Compound  Space group  Case  Functional  Remark  Result  experimental value
zinc-blende gallium nitride  -  -  DFT (PBEsol)  -  mh* (harmonic average over directions) 0.353 m0; isotropic shear modulus μ (Hill approximation) 106.4 GPa; Young's modulus (Voigt–Reuss–Hill average) 268.5 GPa; elastic stiffness coefficient c11 270.1 GPa; elastic stiffness coefficient c12 146.8 GPa; elastic stiffness coefficient c44 153.3 GPa  C11 285 GPa (4.7 K, picosecond acoustics); GaN (F-43m): Young's modulus 293 GPa (film, Berkovich nanoindentation), C12 149 GPa (film, 515 nm, 295 K, surface Brillouin scattering), C44 157.7 GPa (film, 515 nm, 295 K, surface Brillouin scattering); GaN (P63mc): hole mass 0.6 m_e (density-of-states), shear modulus 120 GPa (isotropic average)
trinickel silicide (Ni3Si)  Pm-3m, #221  -1.6% [110] uniaxial strain  DFT (PBE)  -  V/N 10.7 Å^3/atom  -
Han purple (BaCuSi2O6)  P4/mmm, #123  -  r2SCAN meta-GGA  -  E(lowest non-FM order) − E(FM) -8.1 meV per magnetic atom  -
Tl3SeCl  R3c, #161  -  r²SCAN+rVV10  -  calculated bandgap 1.48 eV  -
zinc-blende aluminum arsenide  -  +1.6% [001] uniaxial strain  HSE06@PBE  -  calculated bandgap 2.03 eV  unstrained AlAs (zincblende, F-43m): band gap 2.15 eV (298 K)
ScHfTi2N4  R3m, #160  -  r2SCAN meta-GGA  -  density ρ 7.46 g/cc; energy relative to competing phases 57 meV per atom; atomisation energy per atom 6.83 eV per atom; DOS at EF 0.36 per eV per atom  -
Ca2Cu  Pnma, #62  (010) surface, 4.1 Å thin film  DFT (PBEsol)  -  calculated bandgap 0.00 eV  -
Ba2PI  R-3m, #166  -  DFT-LDA  -  minimum optical phonon frequency ω_min at the Γ point (imaginary modes negative) 63.10 cm^-1  -
K3AlF6  Fm-3m  -  r²SCAN+rVV10  -  heat of formation -3.46 eV per atom  K3AlF6 (tetragonal, I41/a): formation enthalpy -3326.3 kJ/mol (298 K)
PbF2  Fm-3m  at 5 GPa  DFT (PBEsol)  -  calculated bandgap 4.28 eV  PbF2 (CaF2 type, Fm-3m) at ambient pressure: band gap 5.0 eV (approximate)
Na2HgO2  I4/mmm, #139  (001) plane strained biaxially by -1.5%  DFT (PBEsol)  -  electron effective mass 0.62 m0  -
WC-type molybdenum monocarbide  -  -  DFT (PBEsol)  -  cell parameter a 2.893 Å; unit-cell edge length c 2.807 Å; density ρ 8.809 g/cc; mean NN distance 2.182 Å  a = 2.901, c = 2.786 Å (hexagonal, diffraction database reference), density 8.65 g/cm³ (γ, hexagonal)
Lu2CoMoO6  P21/m, #11  -  r²SCAN+U  -  density ρ 8.67 g/cc; energy relative to competing phases 38 meV per atom  -
9R-zinc sulfide  -  -  HSEsol  -  calculated bandgap 3.38 eV  ZnS (β, F-43m): band gap 3.54 eV (300 K)
gamma-vanadium dihydride  -  (001) plane strained biaxially by -0.5%  r2SCAN meta-GGA  -  resistivity ρ at 300 K 14.1 micro-ohm cm  -
KFe2Co2As4  P2/m, #10  -  r2SCAN meta-GGA  -  density ρ 4.60 g/cc; atomisation energy per atom 3.64 eV per atom; DOS at EF 0.245 per eV per atom  -
rubidium tungstate (Rb2WO4)  C2/m, #12  -  HSE06, on the structure from r²SCAN  -  electronic contribution to the relative permittivity at the HSE06 level 2.49  -
LiGaP2S6  P-31c, #163  -  r²SCAN+rVV10  -  calculated direct gap Eg^dir 2.34 eV  -
TiRuPtSi2  I-4m2, #119  -  DFT (PBEsol)  -  average DOS within approximately ±0.2 eV of the Fermi level 0.516 states/eV per atom; isotropic shear modulus μ (Hill approximation) 70.01 GPa; Young's modulus (Voigt–Reuss–Hill average) 188.1 GPa; elastic stiffness coefficient c11 300.5 GPa; elastic stiffness coefficient c12 160.1 GPa; elastic stiffness coefficient c13 132.5 GPa  -
calcium metagermanate wollastonite  -  gap: G0W0  the Bethe-Salpeter equation (on r²SCAN's bands, from G0W0's gap)  -  calculated first bright exciton energy (based on the G0W0 gap) 5.90 eV  -
Sn2GeSi  P-4m2, #115  -  MS2  doubtful  electron effective mass 0.11 m0  -
AlInGa2O6  R3  -  PBE+D3(BJ)  doubtful: it includes the strain energy of another functional's geometry  enthalpy of mixing ΔH_mix from the R3 end members AlGa3O6 and AlIn3O6 12.34 meV per atom  -
HfTeS  Cm, #8  -  r²SCAN+rVV10  -  density ρ 6.79 g/cc; energy relative to competing phases 19 meV per atom; atomisation energy per atom 5.46 eV per atom  -
gallane (GaH3)  P21/c, #14  -  r²SCAN+D4  -  calculated bandgap 4.35 eV  -